Measured properties

Cs2PdBr6 (Fm-3m, diffuse reflectance) by measurement -> band gap 1.58 eV
Al0.21Ga0.79N (F-43m, band-edge photoluminescence, 8 K) by measurement -> band gap 3.71 eV
CrSi2 (P6422, film, optical absorption edge) by measurement -> band gap 0.5 eV
Sn3PO4F3 (R3, powder, diffuse reflectance, 295 K) by measurement -> band gap 4.31 eV